Simulation summary

Ba4PdAu in C2/c
functional: r²SCAN+rVV10
energy above hull (E_hull): 28 meV/atom
atomization energy per atom: 3.31 eV atom⁻¹
N(EF): 0.80 per eV per atom
unrenormalized Sommerfeld coefficient γ0: 11.28 mJ/(mol K²)
mass density: 5.13 g/cm^3
formation energy E_f calculated with spin–orbit coupling (SOC): -0.440 eV atom⁻¹

ZrPdSi in Pnma
functional: r2SCAN
frequency of the lowest Γ-point optical mode (negative values denote imaginary frequencies): 105.2 cm⁻¹
linear CTE α_avg (300 K): 8.261 10⁻⁶/K
Grüneisen parameter at 300 K: 1.865
isobaric heat capacity at 300 K: 68.70 J/(mol K)
S_298.15: 83.49 J/(mol K)

MAX-phase Ti2CGe, +1% biaxial strain in the (10-10) plane
functional: PBEsol+DMFT
coefficient of the T-linear term in the electronic heat capacity: 5.572 mJ/(mol K²)
experimental value: unstrained Ti2CGe (P63/mmc): Sommerfeld coefficient 4.8 mJ/(mol K²) (at low temperatures, from the heat capacity)

MgS in Pmmn
functional: r2SCAN
frequency of the lowest Γ-point optical mode (negative values denote imaginary frequencies): 60.42 cm⁻¹
linear CTE α_avg (300 K): 3.907 10⁻⁶/K
Grüneisen parameter at 300 K: 0.327
isobaric heat capacity at 300 K: 43.72 J/(mol K)
S_298.15: 51.76 J/(mol K)
experimental value: MgS (Fm-3m): heat capacity 45.6 J/(mol K) (298 K); MgS (cubic, Fm-3m): linear thermal expansion coefficient 14.6 10⁻⁶/K; MgS (niningerite, Fm-3m): standard entropy 50.3 J/(mol K) (298.15 K)

Sc5Ge3S in P6_3/mcm
functional: r2SCAN
energy above hull (E_hull): 0.0 meV/atom
atomization energy per atom: 5.06 eV atom⁻¹
N(EF): 0.60 per eV per atom
unrenormalized Sommerfeld coefficient γ0: 12.69 mJ/(mol K²)
mass density: 4.58 g/cm^3

Cu3Ta8S24 in Pm
functional: r2SCAN
energy above hull (E_hull): 20 meV/atom
atomization energy per atom: 5.09 eV atom⁻¹
N(EF): 0.14 per eV per atom
unrenormalized Sommerfeld coefficient γ0: 11.9 mJ/(mol K²)
mass density: 5.59 g/cm^3
formation energy E_f calculated with spin–orbit coupling (SOC): -0.910 eV atom⁻¹

YMgAuO3 in R3m
functional: PET-MAD, harmonic, at constant volume, on a structure that the potential relaxed and DFT didn't
harmonic heat capacity at 298 K by a learned potential: 120.0 J/(mol K)

Cr2TiTe4 in Cm
functional: r2SCAN
energy above hull (E_hull): 22 meV/atom
atomization energy per atom: 3.55 eV atom⁻¹
N(EF): 0.35 per eV per atom
unrenormalized Sommerfeld coefficient γ0: 5.74 mJ/(mol K²)
mass density: 6.21 g/cm^3
formation energy E_f calculated with spin–orbit coupling (SOC): -0.582 eV atom⁻¹

LiCu3MnS4 in P-43m
functional: r2SCAN
energy above hull (E_hull): 33 meV/atom
atomization energy per atom: 3.79 eV atom⁻¹
N(EF): 0.43 per eV per atom
unrenormalized Sommerfeld coefficient γ0: 9.09 mJ/(mol K²)
mass density: 3.95 g/cm^3

Y3IrZn3 in C2/m
functional: r2SCAN
energy above hull (E_hull): 76 meV/atom
atomization energy per atom: 3.93 eV atom⁻¹
N(EF): 0.77 per eV per atom
unrenormalized Sommerfeld coefficient γ0: 12.67 mJ/(mol K²)
mass density: 7.13 g/cm^3
formation energy E_f calculated with spin–orbit coupling (SOC): -0.515 eV atom⁻¹

La21Mn8Si7C12 in Fm-3m
functional: r2SCAN
energy above hull (E_hull): 0.0 meV/atom
atomization energy per atom: 5.28 eV atom⁻¹
N(EF): 0.45 per eV per atom
unrenormalized Sommerfeld coefficient γ0: 50.9 mJ/(mol K²)
mass density: 5.79 g/cm^3

Sc4TiS8 in R-3m
functional: r²SCAN, quasi-harmonic to first order, at constant pressure, with the electrons' part, if any
constant-pressure heat capacity Cp at 300 K computed with the r2SCAN functional: 302 J/(mol K)

TcPt3O6 in Cmmm, +1.5% biaxial strain in the (010) plane
functional: PBEsol+DMFT
coefficient of the T-linear term in the electronic heat capacity: 6.95 mJ/(mol K²)

Cs3Sr2UTe6 in C2/m
functional: r²SCAN+rVV10
constant-volume heat capacity at 50 K: 190 J/(mol K)
constant-volume heat capacity at 100 K: 263 J/(mol K)
constant-volume heat capacity at 200 K: 289 J/(mol K)
constant-volume heat capacity at 298 K: 295 J/(mol K)
constant-volume heat capacity at 600 K: 298 J/(mol K)
constant-volume heat capacity at 1000 K: 299 J/(mol K)

YNiAl2 in Cmcm
functional: r2SCAN
vibrational entropy at 50 K: 6.4 J/(mol K)
vibrational entropy at 100 K: 28.8 J/(mol K)
vibrational entropy at 200 K: 75.2 J/(mol K)
vibrational entropy at 298 K: 109.6 J/(mol K)
vibrational entropy at 600 K: 175.6 J/(mol K)
vibrational entropy at 1000 K: 225.6 J/(mol K)

Ti2Nb2CN3(110) slab in P4/mmm, 8.6 Å film
functional: PBEsol+DMFT
coefficient of the T-linear term in the electronic heat capacity: 8.336 mJ/(mol K²)

TiCo5 in F-43m, +1.5% biaxial strain in the (001) plane
functional: PBEsol+DMFT
coefficient of the T-linear term in the electronic heat capacity: 86.76 mJ/(mol K²)

Fe2Ir in Cmcm
functional: r2SCAN
energy above hull (E_hull): 20 meV/atom
atomization energy per atom: 5.64 eV atom⁻¹
N(EF): 0.41 per eV per atom
unrenormalized Sommerfeld coefficient γ0: 2.85 mJ/(mol K²)
mass density: 12.9 g/cm^3
formation energy E_f calculated with spin–orbit coupling (SOC): -0.153 eV atom⁻¹

wurtzite AlN in P6_3mc
functional: PET-OMAD-S (machine-learned potential)
linear CTE α_avg (300 K): 3.436 10⁻⁶/K
Grüneisen parameter at 300 K: 0.819
isobaric heat capacity at 300 K: 30.76 J/(mol K)
S_298.15: 21.12 J/(mol K)
experimental value: linear thermal expansion coefficient 4.4 10⁻⁶/K (wurtzite, ceramic, 298 to 673 K), heat capacity 30.1 J/(mol K) (300 K), standard entropy 20.17 J/(mol K) (298.15 K)

MoCoPd3P5 in P2_1
functional: a learned potential, harmonic, on a structure that the potential relaxed and DFT didn't
upper-to-lower edge frequency ratio of the lowest phonon band gap (machine-learning potential, 1 if no gap): 1
MLIP zero-point energy E_ZPE: 45.8 meV/atom
vibrational entropy at 298 K from a machine-learning potential: 267 J/(mol K)

Nb6MnIn in Pm-3
functional: r2SCAN
energy above hull (E_hull): 9 meV/atom
atomization energy per atom: 5.57 eV atom⁻¹
N(EF): 0.62 per eV per atom
unrenormalized Sommerfeld coefficient γ0: 11.60 mJ/(mol K²)
mass density: 8.40 g/cm^3

ScTa2S6 in C2/m
functional: r²SCAN+rVV10
energy above hull (E_hull): 23 meV/atom
atomization energy per atom: 5.78 eV atom⁻¹
N(EF): 0.36 per eV per atom
unrenormalized Sommerfeld coefficient γ0: 7.56 mJ/(mol K²)
mass density: 5.35 g/cm^3
formation energy E_f calculated with spin–orbit coupling (SOC): -1.407 eV atom⁻¹

Cr5Ta3N4 in P4mm
functional: r2SCAN
energy above hull (E_hull): 69 meV/atom
atomization energy per atom: 5.79 eV atom⁻¹
N(EF): 0.26 per eV per atom
unrenormalized Sommerfeld coefficient γ0: 7.4 mJ/(mol K²)
mass density: 10.84 g/cm^3
formation energy E_f calculated with spin–orbit coupling (SOC): -0.751 eV atom⁻¹

Nb3Zn in Pm-3m, on the lattice of Zr3Zn
functional: PBEsol+DMFT
coefficient of the T-linear term in the electronic heat capacity: 20.836 mJ/(mol K²)